Simulation summary

compound & space group & theory & result & observed \\
\hline
δ′-niobium mononitride (NbN) & P6$_{3}$/mmc, #194 & DFT (PBEsol) & lowest Γ-point phonon frequency excluding acoustic modes (imaginary reported as negative) 176.0 cm-1; average linear CTE at room temperature 4.747 10⁻⁶/K; in-plane (⊥ c) coefficient of linear thermal expansion at room temperature 6.214 10⁻⁶/K; c-axis coefficient of thermal expansion (CTE) at room temperature 1.811 10⁻⁶/K; Grüneisen constant γ at room temperature 1.658; constant-pressure heat capacity at room temperature 37.18 J/(mol K) & NbN (fcc, Fm-3m): linear thermal expansion coefficient 10.1 10⁻⁶/K; NbN (phase not stated): heat capacity 38.99 J/(mol K) (298.15 K) \\
gamma-magnesium silver antimonide (MgAgSb) & - & DFT (PBEsol) & lowest Γ-point phonon frequency excluding acoustic modes (imaginary reported as negative) 137.6 cm-1; average linear CTE at room temperature 16.18 10⁻⁶/K; Grüneisen constant γ at room temperature 1.844; constant-pressure heat capacity at room temperature 74.28 J/(mol K); S(298.15 K) 118.92 J/(mol K) & linear thermal expansion coefficient 21 10⁻⁶/K (300 to 693 K, high-temperature powder X-ray diffraction) \\
Hg$_{2}$Pt & P4/mmm, #123 & DFT (PBEsol) & S(298.15 K) 151.50 J/(mol K) & - \\
metallic lead (Pb) & Fm$\bar{3}$m, #225 & DFT (PBEsol) & average linear CTE at room temperature 22.74 10⁻⁶/K; Grüneisen constant γ at room temperature 2.348; constant-pressure heat capacity at room temperature 26.34 J/(mol K); S(298.15 K) 62.03 J/(mol K) & linear thermal expansion coefficient 29 10⁻⁶/K (293 K, selected literature value), Grüneisen parameter 2.77 (293 K), heat capacity 26.5 J/(mol K) (293 to 373 K), standard entropy 15.51 cal/(mol K) (fcc, 298 K) \\
ordered Rb$_{0.2}$K$_{0.8}$Cl & Pmmn, #59 & PET-OMat, harmonic, at constant volume, on a structure that the potential relaxed and DFT didn't & constant-volume heat capacity C$_{V}$ at 298 K (MLIP, harmonic approximation) 48.8 J/(mol K) & - \\
TlEr & Pm$\bar{3}$m, #221 & PBEsol, quasi-harmonic to first order, at constant pressure, with the electrons' part, if any & heat capacity at constant pressure at 300 K by PBEsol 51.8 J/(mol K) & - \\
beryllium telluride (BeTe) & F$\bar{4}$3m, #216 & DFT-LDA & average linear CTE at room temperature 6.968 10⁻⁶/K; Grüneisen constant γ at room temperature 0.859; constant-pressure heat capacity at room temperature 40.86 J/(mol K); S(298.15 K) 51.78 J/(mol K) & linear thermal expansion coefficient 7.66 10⁻⁶/K (zinc blende, 300 K) \\
ordered RbO$_{3}$I$_{0.5}$Br$_{0.5}$ & R3m, #160 & DFT (PBEsol) & mean high-frequency relative permittivity 3.389; average linear CTE at room temperature 48.58 10⁻⁶/K; Grüneisen constant γ at room temperature 1.668; constant-pressure heat capacity at room temperature 110.50 J/(mol K); S(298.15 K) 158.35 J/(mol K); n$_{avg}$ (long-wavelength limit, mean over directions) 1.841 & - \\
lithium fluoroborate (LiBF4) & Cmcm, #63 & r²SCAN, harmonic & ω$_{upper}$/ω$_{lower}$ of the lowest phonon gap (r2SCAN, 1 if none) 1.38; r2SCAN-calculated energy of zero-point motion 83.0 meV atom⁻¹; vibrational contribution to the entropy at 298 K using the r²SCAN functional 112.8 J/(mol K) & - \\
ZnAuNb$_{3}$ & P2$_{1}$3, #198 & PBEsol, quasi-harmonic to first order, at constant pressure, with the electrons' part, if any & heat capacity at constant pressure at 300 K by PBEsol 123.0 J/(mol K) & - \\
AlB2-type MgB2 & P6/mmm & PET-OMAD-S (machine-learned potential) & average linear CTE at room temperature 4.376 10⁻⁶/K; Grüneisen constant γ at room temperature 0.699; constant-pressure heat capacity at room temperature 47.91 J/(mol K); S(298.15 K) 33.42 J/(mol K) & linear thermal expansion coefficient 8.1 10⁻⁶/K, heat capacity 48 J/(mol K) (300 K), standard entropy 8.6 cal/(mol K) (298 K) \\
NiWO4 & P2/c & harmonic phonons (r²SCAN+U, with PBEsol+U's Born charges) & high-to-low edge ratio of the lowest vibrational band gap in r2SCAN with a Hubbard U correction (1 if no gap exists) 1; E$_{ZPE}$ (r²SCAN+U) 73.2 meV atom⁻¹; vibrational contribution to the entropy at T = 298 K from r2SCAN with a Hubbard U correction 106.2 J/(mol K); r2SCAN+U harmonic constant-volume heat capacity at 298 K 109.8 J/(mol K) & standard entropy 118 J/(mol K) (monoclinic, 298 K), heat capacity 29.1 cal/(mol K) \\